Computed values

When Cu2PtGa (space group Pmmn) is calculated with r2SCAN, the real part of the relative permittivity at 633 nm is -9.4 and the ε_2 at 633 nm is 13.
We ran r²SCAN shifted to the HSE06 gap + spin-orbit coupling on cubic HgRb2Te (space group Fm-3m, no. 225) and found that its absorption coefficient at 589 nm from direct transitions is 0.00 per μm and its photovoltaic efficiency limit of a 0.5 μm film from direct optical transitions is 18.0 %.
We ran HSE06 + spin-orbit coupling on hole transport in hexagonal I2K4O9 (space group P6_3/mmc, no. 194) (remark: The holes are so heavy that they may hop rather than move in bands, which the calculation assumes) and found that its Seebeck coefficient at 600 K and a carrier concentration of 1e+18 cm⁻³ is 734 uV/K, its Seebeck coefficient at 600 K and a carrier concentration of 1e+19 cm⁻³ is 536 uV/K, its Seebeck coefficient at 600 K and a carrier concentration of 1e+20 cm⁻³ is 337 uV/K and its Seebeck coefficient at 600 K and a carrier concentration of 1e+21 cm⁻³ is 136 uV/K.
We ran r²SCAN+rVV10 on hexagonal S2Sn (space group P6_3/mmc, no. 194) and found that its energy separation ΔE to the next valence band is 0.00 eV.
When orthorhombic Co3Ga2Ge (space group Cmmm, no. 65) is calculated with r2SCAN, the N(E_F) is 0.34 per eV per atom.
We ran HSE06 on a (10-2)-oriented monoclinic BiMgO5V surface (space group P2_1/c, no. 14) (terminated by a half layer of O, with a half layer of O and Mg beneath, from the bulk band edges) and found that its surface electron affinity is 3.8 eV.
When tetragonal Au3BiIn4Sr2 (space group P-4m2, no. 115) is calculated with r2SCAN, the Bi quadrupolar coupling constant C_Q (absolute value) is 373 MHz and the highest nuclear quadrupole resonance frequency of bismuth is 62.2 MHz.
We ran r2SCAN on tetragonal GeMg2P4Sn (space group I-4, no. 82) and found that its ordinary index of refraction n_o (E ⊥ c) is 2.839 and its refractive index n_c (E ∥ c) is 2.947.
We ran r2SCAN on tetragonal Ge3Ir4RhY2 (space group P-4m2, no. 115) and found that its unscreened intraband plasma energy is 2.71 eV, its minimum unscreened ħω_p over polarizations is 1.92 eV, its energy of the lowest-lying plasmon is 17.65 eV, its solar absorptance α_s (opaque) is 46 %, its light transmittance τ_v of a 10 nm layer is 25 % and its hyperbolic spectral bandwidth Δ(ħω) is 0.00 eV.
When monoclinic Be2F6Zn (space group C2/c, no. 15) is calculated with r2SCAN, the energy above hull (E_hull) is 18 meV/atom, the cohesive energy E_c is 4.77 eV atom⁻¹ and the density is 3.29 g/cm3.
We ran r2SCAN on PaIr3 (space group Pm-3m) and found that its density of states at the Fermi level with spin-orbit coupling is 0.41 per eV per atom.
We ran r²SCAN+rVV10 on BAs (111)B [F-43m] on BeS (111)A [F-43m], coincidence cell 4 (remark: not checked against measurements) and found that its valence band lineup (BAs measured from BeS) is 1.85 eV.
When rhombohedral Co8HfNb3 (space group R3m, no. 160) is calculated with r2SCAN, the logarithmic volume derivative of the magnetic moment is 1.31 and the bulk modulus B is 202 GPa.
When tetragonal GeMn2Ni9 (space group P4/mmm, no. 123) is calculated with r2SCAN, the ΔE_f is -0.2 eV atom⁻¹.
When monoclinic O14P4V3 (space group P2_1/c, no. 14) is calculated with HSE06, the maximum absolute site-projected moment within V spheres is 2.15 Bohr magnetons.
When V2MoSi (space group Ama2) is calculated with r2SCAN, the stiffness matrix element C11 is 424 GPa, the stiffness matrix element C12 is 132 GPa, the stiffness matrix element C13 is 131 GPa, the stiffness matrix element C22 is 393 GPa, the stiffness matrix element C23 is 160 GPa and the stiffness matrix element C33 is 393 GPa.
We ran r2SCAN on MnP-type GeRh and found that its cell volume per atom is 15 Å³/atom. Experiment gives it a volume of 15.01 Å³/atom (diffraction).
We ran HSE06 + spin-orbit coupling on tetragonal Ga4Sb2SnTe (space group I-42m, no. 121) and found that its σ_aa/τ at zero doping and T = 600 K is 0.0056 ×10¹⁸ per Ω m s, its σ_aa/τ at zero doping and T = 900 K is 0.094 ×10¹⁸ per Ω m s, its undoped electrical conductivity over relaxation time along the c axis at 600 K is 0.0057 ×10¹⁸ per Ω m s and its undoped electrical conductivity over relaxation time along the c axis at 900 K is 0.093 ×10¹⁸ per Ω m s.
When CaVMnP2 (space group I-4m2) is calculated with r2SCAN, the logarithmic volume derivative of the magnetic moment is 0.85 and the bulk modulus B is 56.1 GPa.
We ran r2SCAN on Ca2ZnAl3 (space group Cm) and found that its real part of the relative permittivity at 633 nm is 2.6 and its ε_2 at 633 nm is 30.
We ran HSE06 + spin-orbit coupling on n-type carriers in tetragonal CuGaMg2Se4 (space group I-42m, no. 121) and found that its Seebeck coefficient at 600 K and a carrier concentration of 1e+18 cm⁻³ is -362 uV/K, its Seebeck coefficient at 600 K and a carrier concentration of 1e+19 cm⁻³ is -177 uV/K and its Seebeck coefficient at 600 K and a carrier concentration of 1e+20 cm⁻³ is -60 uV/K.
When a (110)-oriented tetragonal HgMgSe2 surface (space group I-42d, no. 122) is calculated with r²SCAN+rVV10, the surface energy is 0.5 J/m².
We ran HSE06 on the (11-1) surface of Fe2(OH)3Cl (space group C2/m) (ending in O2H2 over 2 Fe, from the bulk band edges) and found that its surface electron affinity is 2.0 eV.
We ran r2SCAN on orthorhombic H2O2PRb (space group Pnma, no. 62) and found that its linear pressure coefficient of E_g is 67.7 meV/GPa, its theoretical volumetric deformation potential of the energy gap is -0.95 eV, its theoretical volume deformation potential of the minimum direct band gap is -1.31 eV and its bulk modulus B is 14.1 GPa.
We ran r²SCAN with HSE06 band edges on N at the O position (NO) in triclinic Bi2La4O9 (space group P1, no. 1) (1a site (0.82, 0.83, 0.17), most favorable growth conditions for the defect) and found that its defect formation energy with E_F halfway between the VBM and CBM is 3.20 eV.
When non-crystalline Si26Te74 is calculated with r²SCAN+rVV10 (remark: a learned potential made the glass), the density is 4.71 g/cm3.
When rhombohedral C3Lu2N6 (space group R32, no. 155) (+2.25% isotropic strain within the (10-10) plane) is calculated with r2SCAN, the static k value is 9.
We ran r²SCAN shifted to the HSE06 gap on monoclinic F2NaO2Sb (space group P2_1/c, no. 14) and found that its photon energy at which the direct absorption coefficient reaches 1 μm⁻¹ is 4.80 eV, its theoretical absorption edge offset above E_g is 0.26 eV, its photon energy at which the direct absorption coefficient reaches 10 μm⁻¹ is 5.46 eV, its absorption coefficient at 589 nm from direct transitions is 0.00 per μm and its photovoltaic efficiency limit of a 0.5 μm film from direct optical transitions is 0.0 %.
We ran r²SCAN+rVV10 on monoclinic Ta2Te6V (space group C2/m, no. 12) and found that its Ta–Te nearest-neighbor distance is 2.65 angstrom and its V–Te nearest-neighbor distance is 2.78 angstrom.
We ran r²SCAN+rVV10 on rhombohedral Bi3Cs3PaSe8 (space group R-3m, no. 166) and found that its energy above hull (E_hull) is 21 meV/atom, its cohesive energy E_c is 3.64 eV atom⁻¹, its density is 5.91 g/cm3 and its formation energy E_f calculated with spin–orbit coupling (SOC) is -1.013 eV atom⁻¹.
We ran r²SCAN with HSE06 band edges on the OsB2–α-Ga2O3 (11-20) interface (remark: this method failed its lab check) and found that its n-SBH is 0.73 eV and its p-SBH is 3.89 eV.
When a Ta interstitial defect (Ta_i) in TeZn is calculated with HSE06, the emission bandwidth at 300 K for hole capture by a center of charge +1 is 0.28 eV.